DFT results

PBEsol+DMFT run on Cu3Au-type PtNi3, +3% uniaxial strain along [110] finished: Sommerfeld constant = 39.952 mJ/(mol K²)
PBEsol+DMFT run on Pd2PtNi5 (No. 65) finished: Sommerfeld constant = 114.16 mJ/(mol K²)
PBEsol+DMFT run on (0001)-oriented Fe3Si surface (No. 194), 4.1 Å film finished: Sommerfeld constant = 79.24 mJ/(mol K²)
PBEsol+DMFT run on RhZn2Al6 (P-62m) finished: Sommerfeld constant = 6.111 mJ/(mol K²)
PBEsol+DMFT run on Sr2PdAgN (No. 123) finished: Sommerfeld constant = 2.940 mJ/(mol K²)
PBEsol+DMFT run on Fe3Sn (No. 194) finished: Sommerfeld constant = 146.52 mJ/(mol K²)
PBEsol+DMFT run on PdNi2P (Cmcm) finished: Sommerfeld constant = 5.120 mJ/(mol K²)
PBEsol+DMFT run on Ni5Hg (Cmmm) finished: Sommerfeld constant = 86.76 mJ/(mol K²)
PBEsol+DMFT run on Sc2MnCdC (No. 123) (remark: not the ground state) finished: Sommerfeld constant = 28.220 mJ/(mol K²)
PBEsol+DMFT run on LaNiO3 (No. 221) finished: Sommerfeld constant = 7.350 mJ/(mol K²); vs measured: LaNiO3 (R-3c): Sommerfeld coefficient = 11.7 mJ/(mol K²) (on a single crystal)
PBEsol+DMFT run on NbMo2S4 (No. 12) finished: Sommerfeld constant = 6.888 mJ/(mol K²)
PBEsol+DMFT run on Rh2AlGa (No. 4) (remark: doubtful: the average over energy may be far from the value at the Fermi level itself, and can even change the other way) finished: Sommerfeld constant = 1.424 mJ/(mol K²)
PBEsol+DMFT run on CoIn8 (No. 189) finished: Sommerfeld constant = 10.656 mJ/(mol K²)
PBEsol+DMFT run on Y2TaNbSn2 (P-4m2), +1.5% shear strain between [110] and [001] finished: Sommerfeld constant = 19.062 mJ/(mol K²)
PBEsol+DMFT run on (10-10)-oriented Hf2NiAsP surface (No. 194), 6.5 Å film finished: Sommerfeld constant = 3.500 mJ/(mol K²)
PBEsol+DMFT run on Nb3Co8Pt (No. 156), at 12 GPa finished: Sommerfeld constant = 55.28 mJ/(mol K²)